First-principles data

Within DFT-r2SCAN, WPdAu (P4/nmm) is found to have a DOS at E_F with SOC of 0.43 per eV per atom. Within DFT-r2SCAN, Li2TaNbO6 (P4mm) is found to have a formation energy of -2.78 eV/atom. Within DFT-r2SCAN, Li2Ti2CoIrGe2 (P-4m2, no. 115) is found to have an energy above the ground-state hull of 7 meV atom⁻¹, a cohesive energy (E_coh) of 4.67 eV/atom, a ρ of 8.10 g cm⁻³ and an E_form (SOC) of -0.646 eV/atom. Within r²SCAN+rVV10, CsHoS2 (P63/mmc) is found to have a compression modulus of 49 GPa. Within r²SCAN+SOC, Rb2Ca(SeO3)2 (R-3m, no. 166) is found to have a r²SCAN energy gap with spin-orbit interaction of 4.93 eV. Within DD-RSH-CAM, F vacancy in ScInF4 (C2/c) (site 8f at 0.11 0.1 0.94) (remark: further charges may be stable) is found to have a charge-state transition level (1+/0) referenced to the VBM of 2.70 eV, a donor ionization energy (1+/0) of 2.07 eV, an acceptor ionization energy (0/1−) of 3.24 eV and a charge-state transition level (0/1−) under the CBM of 1.53 eV. Within r²SCAN+rVV10, Fr2CuMnS4 (Fddd, no. 70) is found to have a mean Bader atomic volume of francium of 41.5 Å^3, a mean Bader atomic volume of copper of 13.1 Å^3, a mean Bader atomic volume of manganese of 10.3 Å^3 and a mean Bader atomic volume of sulfur of 31.8 Å^3. C10H8N2S2 (C2221, no. 20) was studied in r²SCAN+rVV10, where its conduction-band density-of-states effective mass equals 10 m_e, its N_c at 300 K equals 8.1e+20 per cm³, its energy separation between the two lowest conduction bands equals 0.00 eV, its effective mass (holes) equals 9.3 m_e, its DOS effective mass m*_DOS (holes) equals 11 m_e and its N_v at 300 K equals 9.7e+20 per cm³. TiSe2 (Pnma) was studied in DFT-HSE06 (remark: doubtful: it relaxed to a cell whose proportions differ from the given one's by over 8%), where its computed bandgap energy equals 0.42 eV. In the lab, TiSe2 (1T, normal (undistorted) phase, P-3m1) shows a band gap of 0.08 eV (single crystal, ARPES). Within r²SCAN+U, Ba2BiMnO6 (Fm-3m, no. 225) is found to have an EFG asymmetry parameter η at the O site of 0.00, an absolute value of eQV_zz/h at the oxygen nucleus of 8.21 MHz and a frequency of the uppermost O NQR line of 2.46 MHz. CrFe2Pt (I-4m2, no. 119) was studied in r²SCAN+SOC, where its orbital magnetic moment of chromium with spins along c equals -0.007 Bohr magnetons, its orbital magnetic moment of platinum with spins along c equals 0.058 Bohr magnetons and its Cr orbital moment for magnetization along the a axis equals 0.007 Bohr magnetons. Within r²SCAN with HSE06 band edges, Te on Sc's site in Sc6TeO12 (R-3) (in the growth that favours it most) (remark: further charges may be stable) is found to have a ΔE_f(q = +3) with the Fermi energy at the VBM of -6.12 eV, a ΔE_f(q = +2) with the Fermi energy at the VBM of -3.85 eV and a ΔE_f(q = +1) with the Fermi energy at the VBM of -1.90 eV. Within r²SCAN+rVV10, Ba2RhAg (R3m, no. 160) is found to have a DOS at the Fermi level of 0.27 per eV per atom. LaRhGa3 (Cmcm, no. 63) was studied in DFT-r2SCAN, where its elastic stiffness C11 equals 157 GPa, its elastic stiffness C12 equals 66.2 GPa, its elastic stiffness C13 equals 71.6 GPa, its elastic stiffness C22 equals 173 GPa, its elastic stiffness C23 equals 67.9 GPa and its elastic stiffness C33 equals 158 GPa. CaCu5-type LaNi5 (P6/mmm) was studied in DFT-r2SCAN, where its volume per atom equals 14.0 Å³ per atom. In experiments on LaNi5 (P6/mmm), the volume is 14.42 Å³/atom (diffraction). Within r²SCAN+rVV10, CsIn2PuCl6 (P1, no. 1) is found to have a Pu-projected spin moment magnitude from a calculation with spin-orbit coupling of 4.55 Bohr magnetons and a total spin magnetic moment with spin-orbit coupling of 4.86 μB per formula unit. LaNiGe2Si (I4mm, no. 107) was studied in DFT-r2SCAN, where its elastic stiffness C11 equals 169 GPa, its elastic stiffness C12 equals 77.4 GPa, its elastic stiffness C13 equals 67.4 GPa, its elastic stiffness C33 equals 179 GPa, its elastic stiffness C44 equals 67.0 GPa and its elastic stiffness C66 equals 59.5 GPa. SnPbSi2O8 (Cmm2, no. 35) was studied in DFT-PBEsol, where its volume per atom equals 10.3 Å³ per atom. Within DFT-PBEsol, TiPtCu (P-6m2, no. 187) is found to have a lowest q = 0 optical phonon frequency ν_opt (minus sign if imaginary) of 20.59 cm⁻¹. Within DFT-r2SCAN, FeNi3 (Pmmm) is found to have an elastic stiffness C11 of 364 GPa, an elastic stiffness C12 of 176 GPa, an elastic stiffness C13 of 79.9 GPa, an elastic stiffness C22 of 293 GPa, an elastic stiffness C23 of 172 GPa and an elastic stiffness C33 of 369 GPa. Ge2SeS (Pmc21) was studied in r²SCAN+SOC (remark: The undoped crystal's own electrons and holes change the coefficient by 10 μV/K or more up to 10¹⁸ per cm³ at 900 K, and the second set's often at heavier doping and lower temperature too. Those values hang on the gap, and on giving electrons and holes the same relaxation time. r2SCAN usually makes a gap too narrow. HSE06 gives these bands a gap of 1.51 eV), where its intrinsic Seebeck coefficient along the b axis at 600 K equals -504 μV/K, its intrinsic Seebeck coefficient along the b axis at 900 K equals -406 μV/K, its S_c (undoped, 600 K) equals -747 μV/K and its S_c (undoped, 900 K) equals -509 μV/K. Pd7In2Ga2 (P-1, no. 2) was studied in DFT-r2SCAN, where its DOS at the Fermi level equals 0.35 per eV per atom. Within r²SCAN and HSE06, double perovskite Ba2GdNbO6 (I4/m, no. 87) is found to have a low-frequency dielectric constant of 46.2. In experiments on Ba2GdNbO6 (I4/m), the static permittivity is 40 (Hakki-Coleman resonator). Within DFT-r2SCAN, Y2RhPd (Fm-3m, no. 225) is found to have a ħω_p of 5.75 eV, a r.m.s. Fermi speed of 7.12 ×10⁵ m/s and an interconnect figure of merit ρλ of 10.9 ×10⁻¹⁶ Ω m².